I4/mmm TiAl3(112) on P63/mmc Re(10-11) by r2SCAN+rVV10 => work of separation 5.06 J m⁻², shortest interatomic distance across the interface 2.60 Å, contact potential difference Φ(TiAl3) − Φ(Re) -0.908 eV
AgNiF3 [Pnma], at 300 K by r2SCAN+U => frequency at which the normalised accumulated lattice thermal conductivity reaches 50% 50 cm-1, frequency at which the normalised accumulated lattice thermal conductivity reaches 90% 336 cm-1
Nb3Sc2Si4(001) slab [Pnma, No. 62], terminated by half a layer of Nb, with 2 Si, Si, Si, Sc2Nb2, Sc2Nb2, Si, Si, 2 Si, 2 Nb and 2 Si beneath by r2SCAN meta-GGA => γ_surf 2.3 J m⁻²
In2Rh4MgY [P4/mmm, No. 123] by r2SCAN meta-GGA => highest phonon frequency ω_max 279 cm-1, mean vibrational frequency 158 cm-1, first-moment Debye temperature 303 K, width of the widest forbidden frequency range between phonon bands 32 cm-1, vibrational zero-point energy 29.4 meV atom⁻¹, specific heat at constant volume at 298 K 0.251 J g⁻¹ K⁻¹
amorphous Sn56Ga24Zn20 oxide by r2SCAN with HSE06's shift (remark: a learned potential made the glass) => index of refraction at 633 nm 2.026
Y2GaAlC [P4/mmm] by r2SCAN meta-GGA => color coordinate L* 80, redness (a*) 3, colour coordinate b* 2, metric chroma C*_ab 4
InAgMg2Se4 [I-42m, No. 121], biaxial ε_∥ = -0.75%, (100) plane by EV93 => average ε_∞ 5.490, n_∞ (orientational average) 2.343
InSbBr6 [C2, No. 5] by r2SCAN+rVV10 => magnetization M 0.0 μ_B/atom
barium carbonate [C2/c, No. 15] by r2SCAN meta-GGA => shortest C–O bond length 1.28 Å, shortest Ba–O bond length 2.67 Å
ZrSSe [P2/m, No. 10], V_Zr^{0} center (next to 2 S and 4 Se), 24-atom cell, chemical potentials of the pure elements by HSE06+D3(BJ) (remark: doubtful: it includes the strain energy of another functional's geometry) => defect formation energy 7.6 eV
Al4Ni2RhIr, slab model of the (11-20) surface, parent-cubic {110} orientation, thickness of about 8 Å, with replacement of the outermost aluminum by cobalt by DFT (PBEsol) => mean nearest-neighbour (NN) spacing 2.437 Å, thickness t measured between outermost atomic centres 6.031 Å, distance from a substituent to the closest unsubstituted atom of the slab 2.439 Å
ZnMgSSe [R3m, No. 160], biaxial ε_∥ = +3%, (10-10) plane by DFT (PBEsol) (remark: doubtful) => average ε_∞ 5.623, n_∞ (orientational average) 2.371
ZrGe [Pnma] by SevenNet-l3i5 (machine-learned potential) => formation energy -0.8 eV/atom
1T-titanium disulphide by MACE-MPA-0 (a learned potential that was trained on PBE), at its own relaxed structure and not DFT's => formation energy -1.3 eV/atom [measured: formation enthalpy = -407 kJ/mol (powder, thermochemical tables of Kubaschewski et al.)]
SnBi2CaO6 [R3, No. 146], pressure: 6 GPa by revM11 => calculated energy gap 9.3 eV
SnPtSe4 [C2/m, No. 12], p-type carriers by HSE06 + SOC => peak thermoelectric power factor per relaxation time at 600 K for a thermopower magnitude of 100 μV/K or more 9.9 ×10¹⁰ W/(m K² s)
In2Pt2O7 [Fd-3m, No. 227] by r2SCAN meta-GGA (remark: without LO-TO splitting) => top zone-centre optical mode 748 cm-1
Bi(NO3)3 [P21/c] by r2SCAN+rVV10 shifted to the HSE06 gap => static refractive index n(0) 1.81, optical permittivity ε_opt 3.27, index of refraction at 589 nm 1.85, long-wavelength birefringence 0.097, birefringence at 589 nm 0.103, Abbe number 30
Ru3TiO6 [P1, No. 1] by r2SCAN+U => density 7.12 g/cm³
strontium gallate [Pnma, No. 62] by r2SCAN meta-GGA => calculated energy gap 3.6 eV [measured: SrGa2O4 (phase not stated): optical gap = 4.7 eV (optical absorption)]
SnNi2Mg2 [C2/c, No. 15] by r2SCAN meta-GGA => distance between nearest nickel atoms 2.34 Å, shortest Ni–Sn bond length 2.49 Å, shortest Mg–Ni bond length 2.77 Å
fluorite-structured SrF2(111)–Pd(001) interface by r2SCAN+rVV10 => interfacial spacing d 2.33 Å
BiGd3O7 [Cmcm, No. 63] by r2SCAN meta-GGA => effective mass of electrons along the crystallographic b axis 0.69 m₀, electron m* (∥ a) 0.71 m₀, electron effective mass along c 0.80 m₀
In0.4375Ga0.5625As/In0.125Al0.125Ga0.75As0.9375Sb0.0625 on GaAs(001) by HSE06 + SOC => conduction band step from In0.4375Ga0.5625As to In0.125Al0.125Ga0.75As0.9375Sb0.0625 0.329 eV, valence band step from In0.125Al0.125Ga0.75As0.9375Sb0.0625 to In0.4375Ga0.5625As 0.0455 eV, calculated band gap of In0.4375Ga0.5625As 0.784 eV, calculated band gap of In0.125Al0.125Ga0.75As0.9375Sb0.0625 1.16 eV